We ran r2SCAN+U on NaCaUBr6 (P-31c) and found that its volume is 34.4 Å³ per atom.

When a neutral nitrogen vacancy in monoclinic Ca3Al2N4 (C2/c, #15) (8f position, fractional coordinates 0.12, 0.32, 0.02, nitrogen-rich environment) is calculated with DFT (r2SCAN), the unrelaxed formation energy is 5.10 eV and the change of net moment is 1 μB.

When triclinic Nb4Se5STe2 (P1, #1) is calculated with r2SCAN+D3(BJ), the lowest optical phonon at the zone centre (negative if imaginary) is 78.96 cm⁻¹.

We ran DFT (r2SCAN) on a-Co0.52B0.24Fe0.24 (remark: a learned potential made the glass) and found that its density is 7.926 g/cm³, its mean coordination is 12.06, its mean bond length is 2.399 Å and its formation energy is -0.001 eV/atom.

We ran hybrid DFT (HSE06) on tetragonal Rb2TeBr4 (I4/mmm, #139) (in the Rb2SeBr4 lattice) (remark: without LO-TO splitting) and found that its top optical phonon is 163 cm⁻¹.

When hexagonal InTaS2 (P6_3/mmc, #194) is calculated with r2SCAN+rVV10, the quadrupole coupling size (Ta) is 647 MHz, the highest NQR line (Ta) is 139 MHz, the field gradient Vzz (S) is -0.49 ×10²¹ V/m², the field gradient's asymmetry (S) is 0.00, the quadrupole coupling size (S) is 0.825 MHz and the highest NQR line (S) is 0.413 MHz.

We ran r2SCAN+rVV10 shifted to the HSE06 gap on RbSn2Br5 (I4/mcm) and found that its onset of direct absorption at 1 per μm is 3.26 eV, its calculated onset above band gap is 0.24 eV, its onset of direct absorption at 10 per μm is 3.42 eV, its direct absorption at 589 nm is 0.00 per μm and its efficiency of an ideal solar cell 0.5 μm thick by direct absorption is 2.3 %.

When the (110) face of orthorhombic HgCdTe2 (Pna2_1, #33) is calculated with r2SCAN+rVV10, the surface energy is 0.27 J/m².

We ran PET-OMat-S (machine-learned potential) on Ti2RuC (P63/mmc) and found that its volume is 12.8 Å³ per atom.

When trigonal RbBiNiBr6 (P312, #149) is calculated with r2SCAN+U+rVV10, the net moment is 0.22 μB per atom.

When monoclinic CaYIrGe2 (C2/m, #12) is calculated with DFT (r2SCAN), the shear modulus is 40.7 GPa, the Young's modulus is 106 GPa, the Poisson ratio is 0.30, the density is 7.33 g/cm³ and the hydrostatic bulk modulus is 88.2 GPa.

As measured, NaYbSe2 (R-3m) has a band gap of 1.9 eV (optical absorption). When hexagonal NaYbSe2 (P6_3/mmc, #194) is calculated with hybrid DFT (HSE06), the calculated band gap is 1.52 eV.

When tetragonal LaAg2GaGe (P4/nmm, #129) is calculated with DFT (r2SCAN), the volume is 21.1 Å³ per atom.

We ran DFT (r2SCAN) on tetragonal Hf2TiInC (P4/mmm, #123) and found that its interband ε2 (0.5 eV) is 26, its interband ε2 (0.75 eV) is 23, its interband ε2 (1 eV) is 19, its interband ε2 (1.25 eV) is 16, its interband ε2 (1.5 eV) is 13 and its interband ε2 (2 eV) is 12.

When tetragonal Nb2RuAg (P4/mmm, #123) is calculated with HISS, the bulk modulus is 218 GPa.

We ran DFT (r2SCAN) on trigonal Na2PdC2 (P-3m1, #164) and found that its mean electron mass is 0.25 electron masses.